Computed values

Th$_{2}$NiP$_{2}$ (P6$_{3}$/mmc, #194), (10$\bar{1}$2) surface plane, spin-unpolarized
functional: DFT-r2SCAN
surface energy σ: 1.48 J m⁻²

V$_{2}$CoPt (P4/mmm, #123)
functional: DFT-r2SCAN
average Bader volume of V: 9.9 Å^3
average Bader volume of Co: 12.3 Å^3
average Bader volume of Pt: 19.4 Å^3

γ-palladium dichloride
functional: r²SCAN+rVV10
Pd a-axis RMS displacement at 298 K: 0.125 Å
Pd rms displacement from equilibrium along b, ⟨u_b²⟩^(1/2), at 298 K: 0.122 Å
u$_{rms}$ of Pd along c at 298 K: 0.084 Å
Cl a-axis RMS displacement at 298 K: 0.130 Å
Cl rms displacement from equilibrium along b, ⟨u_b²⟩^(1/2), at 298 K: 0.163 Å
u$_{rms}$ of Cl along c at 298 K: 0.106 Å

BiMn$_{2}$InO$_{6}$ (R3, #146)
functional: r²SCAN+U
bulk modulus B$_{0}$: 144 GPa

magnesium tungsten oxide (MgWO$_{4}$) (P2/c, #13)
functional: DFT-r2SCAN
Fröhlich polaron binding energy E$_{p}$ (hole): 279 meV
Fröhlich binding energy for electrons: 260 meV

Ag$_{5}$AuSe$_{3}$ (P$\bar{1}$, #2)
functional: DFT-r2SCAN
partial DOS of Ag 4d states at E$_{F}$ per eV and Ag atom: 0.009
partial DOS of Au 5d states at E$_{F}$ per eV and Au atom: 0.025
partial DOS of Se 4p states at E$_{F}$ per eV and Se atom: 0.061

titanium niobate (TiNb$_{2}$O$_{7}$) (Cm, #8)
functional: DFT-r2SCAN
remark: has imaginary modes
electronic dielectric constant: 5.14
refractive index n: 2.27
optical anisotropy Δn: 0.112
normal-incidence reflectivity from ε$_{∞}$: 0.150
high-frequency polarizability α$_{∞}$: 18.6 Å³ per formula unit
highest infrared-active longitudinal optical mode frequency: 1038 1/cm
measured: TiNb2O7 (alloy, C2/m): refractive index 2.37 (at 589 nm, spectroscopic ellipsometry)

molybdenum diboride (MoB$_{2}$) (I4$_{1}$/amd, #141), cell parameters taken from TaB$_{2}$
functional: optB88-vdW
N(E) within ~0.2 eV of E$_{F}$: 0.471 states/eV per atom

AlGeP (P3m1, #156)
functional: G0W0 with spin-orbit coupling
calculated E$_{g}$: 1.41 eV

YRh$_{3}$As (I4mm, #107)
functional: DFT-r2SCAN
real permittivity ε′ at 633 nm: -1.4
ε$_{2}$ at 633 nm: 22

IrSi2 (Fm-3m)
functional: r²SCAN, from the Fermi surface
average unscreened plasma frequency: 6.54 eV

CsIrTeO$_{6}$ (Imma, #74)
functional: DFT-HSE06
maximum absolute site-projected moment within Ir spheres: 0.80 μ_B

ZnHfN2 (I41/amd)
functional: DFT-r2SCAN
remark: has imaginary modes
electronic dielectric constant: 8.55
refractive index n: 2.92
optical anisotropy Δn: 0.064
normal-incidence reflectivity from ε$_{∞}$: 0.240
high-frequency polarizability α$_{∞}$: 7.75 Å³ per formula unit
highest infrared-active longitudinal optical mode frequency: 697 1/cm

NiPtF$_{6}$ (R$\bar{3}$, #148), at 600 kelvin
functional: r²SCAN+U
cubic-to-harmonic force ratio in percent at classical thermal displacements: 23
Γ$_{4ph}$ as a percentage of Γ$_{total}$ for heat-carrying phonons: 14
off-diagonal contribution to lattice thermal conductivity in percent: 8

R$\bar{3}$c AlF$_{3}$(11$\bar{2}$0) on a Pm$\bar{3}$m NiAl(110) substrate
functional: r²SCAN+rVV10
remark: an idealized interface; this method failed its lab check
inverse areal capacitance of the interface with ions free to relax: -5.4 m²/F
interface contribution to EOT (relaxed ions): -1.9 Å

post-titanite CaGe$_{2}$O$_{5}$, electrons in the conduction band
functional: r²SCAN + spin-orbit coupling
peak τ-scaled power factor σS²/τ at 600 K: 6.6 ×10¹⁰ W/(m K² s)
peak τ-scaled power factor σS²/τ at 900 K: 12 ×10¹⁰ W/(m K² s)

Gd$_{0.375}$Y$_{0.625}$AlO$_{3}$ (Pnma, #62), random-alloy phase
functional: DFT-r2SCAN
mean nearest-neighbour Gd–O distance: 2.44 Å
mean nearest-neighbour Y–O distance: 2.41 Å

ZrAuGaAl (Pmmm, #47)
functional: DFT-r2SCAN
elastic shear modulus: 59.5 GPa
E-modulus: 154 GPa
ν: 0.30
calculated density: 9.17 g/cm^3
modulus of hydrostatic compression: 126 GPa
universal anisotropy factor A$_{U}$: 0.26

Cs$_{2}$LaPuO$_{6}$ (Fm$\bar{3}$m, #225)
functional: r²SCAN+U
distance to the convex hull: 30 meV per atom
calculated density: 6.94 g/cm^3

Zr$_{3}$Te$_{2}$ (I4/mmm, #139)
functional: r²SCAN+rVV10
DOS at E$_{F}$: 0.37 per eV per atom

AgAlTeS (Cc, #9)
functional: r²SCAN+rVV10 and r²SCAN
dominant Raman mode frequency: 218 1/cm
area percentage of the strongest Raman peak: 40
scattering efficiency of the strongest Raman line: 1100 ×10⁻⁹ per cm per sr
sum of the scattering efficiencies of all Raman lines: 2700 ×10⁻⁹ per cm per sr
isotropic average of the electronic dielectric tensor: 6.55

Nb$_{2}$Co$_{2}$GeSi (Pmc2$_{1}$, #26)
functional: SG4
remark: doubtful: the average over energy may be far from the value at the Fermi level itself, and can even change the other way
N(E) within ~0.4 eV of E$_{F}$: 0.577 states/eV per atom

Sc2HfGeSe6 (R-3)
functional: DFT-r2SCAN
calculated density: 5.32 g/cm^3
ΔE vs. competing phases: 60 meV per atom
E$_{coh}$: 4.78 eV atom⁻¹

AcVGe$_{3}$ (P6$_{3}$/mmc, #194)
functional: DFT-PBEsol
V/N: 19.7 Å³/atom